Computed values

CsLaSn2O6 in P4/mmm / DFT (PBEsol) / volume per atom: 13.9 Å^3/atom
Mg4ScAl3Cr4S16 in P2/m, #10 / hybrid DFT (HSE06) / largest atomic magnetic moment: 2.85 Bohr magnetons / saturation magnetization: 0.00 T / energy advantage of parallel spin alignment over the best alternative arrangement: -6 meV per magnetic atom
hexagonal rubidium trifluorozincate in P6_3/mmc, #194, electrons / r2SCAN with spin–orbit coupling / Seebeck coefficient at 300 K and a carrier concentration of 1e+18 cm⁻³: -394 μV/K / Seebeck coefficient at 300 K and a carrier concentration of 1e+19 cm⁻³: -202 μV/K / Seebeck coefficient at 300 K and a carrier concentration of 1e+20 cm⁻³: -66 μV/K
BaRh2 in Fd-3m / DFT (r2SCAN) / calculated density: 9.39 g/cm^3 / crystal binding energy relative to isolated atoms: 4.46 eV atom⁻¹ / density of states at the Fermi level: 0.805 per eV per atom
Y2HfO5 in Pnma, #62, T = 600 K / DFT (r2SCAN) / median free path of the heat carriers: 20 nm / median vg of heat-carrying phonons: 2.9 km s⁻¹ / median heat-carrier lifetime: 6.5 ps
AgBiOSe in P4/nmm, #129 / r2SCAN with spin–orbit coupling / spin-splitting energy ΔE (VB): 0.00 meV / valence-band spin-splitting coefficient α: 0.00 eV Å / SOC-induced conduction-band spin splitting: 0.00 meV / k-linear conduction-band spin-splitting coefficient: 0.00 eV Å
BaHfN2 in P4/nmm, #129 / hybrid DFT (HSE06) / valence band complexity factor Nv*K* from HSE06: 1.8 / smallest principal hole effective mass (HSE06): 0.46 m0 / largest principal hole effective mass (HSE06): 3.53 m0 / HSE06 minimum direct VB1–VB2 splitting near the VBM: 0.00 eV / assured hole Fermi surface complexity factor (HSE06): 1.6 / assured DOS mass md* for holes from HSE06: 0.79 m0
NaScSiO4 in Pnma / DFT (r2SCAN) / formation energy per atom: -3.17 eV atom⁻¹
VZrPtS6 in P3m1, #156 / rVV10 / volume per atom: 20.2 Å^3/atom
LaCu2GaGe in P4/nmm, #129 / DFT (r2SCAN) / density of states at the Fermi level: 0.40 per eV per atom
Fm-3m LiCl(100) on R-3m KTbS2(0001) / r2SCAN+rVV10 / ideal work of separation (W_sep): 0.164 J/m² / minimum interfacial distance: 3.13 Å / interface dipole (ID): 0.713 eV
Cr4GeC2As in P-6m2, #187 / DFT (r2SCAN) / calculated density: 6.60 g/cm^3
Sc2RuPt3Si4 in P-4m2, #115 / DFT (r2SCAN) / unscreened free-carrier plasma energy ħω_p: 3.87 eV / smallest principal value of unscreened ħω_p: 2.54 eV / lowest bulk plasmon energy: 19.81 eV / solar absorptance of an opaque sample: 46 % / T_lum (film thickness 10 nm): 24 % / width of the photon-energy range with hyperbolic dispersion: 0.00 eV
Er3BeCrS7 in P6_3, #173 / r2SCAN shifted to the HSE06 gap / refractive index extrapolated to infinite wavelength: 2.63 / electronic dielectric constant: 6.91 / index of refraction at 589 nm: 2.94 / double refraction at long wavelengths: 0.064 / double refraction for 589 nm light: 0.193 / direct absorption onset at α = 1 μm⁻¹: 2.14 eV
Ca7(CN2)3F8 in P2_1/m, #11, (1 0 0) face / DFT (r2SCAN) / E_surf: 0.39 J/m²
barium tetragermanate in P321, #150, germanium monovacancy, on the 6g position, fractional coordinates 0.15, 0.66, 0.59 / hybrid DFT (HSE06) / (+1/0) level relative to the valence band maximum: 2.11 eV / (+1/0) level's depth below the conduction band minimum: 3.09 eV / (0/−2) level relative to the valence band maximum: 3.04 eV / (0/−2) level's depth below the conduction band minimum: 2.16 eV
TaNbSi in Fmmm, #69, molybdenum on the tantalum site, 1 in every 12 substituted / rMS-RPBEl / electronic density of states near the Fermi level (within about 0.4 eV): 0.648 states/eV per atom
BiRuSe in P2_1/c, #14, ruthenium monovacancy, growth conditions giving the lowest defect formation energy / r2SCAN with HSE06 band edges (remark: further charges may be stable) / formation energy (charge +2, Fermi level at VBM): 1.49 eV / formation energy (charge +1, Fermi level at VBM): 1.21 eV / formation energy (charge 0, Fermi level at VBM): 1.71 eV / formation energy (charge -1, Fermi level at VBM): 2.31 eV / formation energy (charge -2, Fermi level at VBM): 3.01 eV
C8H10K4O13 in C2 / r2SCAN+rVV10 / linear pressure coefficient of Eg: -31.1 meV/GPa / calculated band-gap deformation potential dE_g/d ln V: 0.87 eV / calculated derivative of the smallest direct gap with respect to ln V: 0.62 eV / bulk modulus of elasticity: 28.0 GPa
BaCuF5 in Immm, #71 / DFT (r2SCAN) / average Bader charge of Ba: 1.77 e / average Bader charge of Cu: 1.59 e / average Bader charge of F: -0.67 e
Ca2Pd3Ge in R-3m, #166, Ca 2p core level, reference: calcium, in space group 225 / DFT (r2SCAN) / core-electron binding energy (CEBE) measured from the Fermi level: 345.69 eV / XPS chemical shift: -0.51 eV / initial-state contribution to the core-level shift: -1.00 eV / relaxation contribution to the binding energy shift: 0.49 eV
NiCu3Al2 in P-3m1, #164 / DFT (PBEsol) / min. optical phonon freq. at Γ (imag. as negative): 72.87 cm^-1
La2ScZn in P4mm, #99 / DFT (PBEsol) / min. optical phonon freq. at Γ (imag. as negative): 65.22 cm^-1
C15H12ClN5O in P2_1, #4 / r2SCAN+rVV10 / formation energy per atom: -0.01 eV atom⁻¹
Au2NiIn in I4/mmm, #139 / DFT (r2SCAN) (remark: doubtful) / lattice parameter along the a axis: 4.095 Å / unit cell dimension c: 7.843 Å
δ-GeS2 in I41/acd / r2SCAN+rVV10 / average on-site IFC (Ge): 266 N/m / average on-site IFC (S): 155 N/m
SrAg2Ge2 in I4/mmm / DFT (r2SCAN) / volume per atom: 21.5 Å^3/atom; vs experiment: volume = 21.49 Å³/atom (diffraction)
BaFeSi in Cmcm / r2SCAN+rVV10 (remark: elastically unstable) / second-order elastic constant C11: 103 GPa / second-order elastic constant C12: 6.3 GPa / second-order elastic constant C13: -4.9 GPa / second-order elastic constant C22: 20.0 GPa / second-order elastic constant C23: 9.0 GPa / second-order elastic constant C33: 75.5 GPa
VMoRh in P4/nmm, #129 / DFT (r2SCAN) / interband part of Im ε(ω) at a photon energy of 0.5 eV: 77 / interband part of Im ε(ω) at a photon energy of 0.75 eV: 51 / interband part of Im ε(ω) at a photon energy of 1 eV: 68 / interband part of Im ε(ω) at a photon energy of 1.25 eV: 53 / interband part of Im ε(ω) at a photon energy of 1.5 eV: 49 / interband part of Im ε(ω) at a photon energy of 2 eV: 39
Zn2BeSe3 in Imm2, #44, temperature: 300 / Boltzmann equation in r2SCAN+rVV10 / average lattice thermal conductivity at 300 K (r2SCAN+rVV10): 17.1 W m⁻¹ K⁻¹ / lattice thermal conductivity along the least conductive direction at 300 K (BTE, r2SCAN): 15.97 W m⁻¹ K⁻¹ / κL anisotropy (max/min) at 300 K from the r²SCAN phonon BTE: 1.17 / mean ratio of phonon line width to phonon frequency at 300 K (DFT-BTE, r2SCAN): 0.67 % / ratio of coherence conductivity κc to total lattice thermal conductivity κL at 300 K (BTE with the r2SCAN functional): 0.48 %
ordered CsYS1.5Te0.5 in P3m1, #156 / DFT (PBEsol) / formation energy per atom: -1.77 eV atom⁻¹
La5Ga4 in C2/m, #12 / DFT (r2SCAN) (remark: metallic, and in good metals electrons carry most of the heat) / B/G: 1.83 / speed of sound (longitudinal): 3.32 km s⁻¹ / shear wave velocity: 1.87 km s⁻¹ / mean acoustic wave velocity: 2.08 km s⁻¹ / TD: 202 K / minimum lattice thermal conductivity: 0.42 W m⁻¹ K⁻¹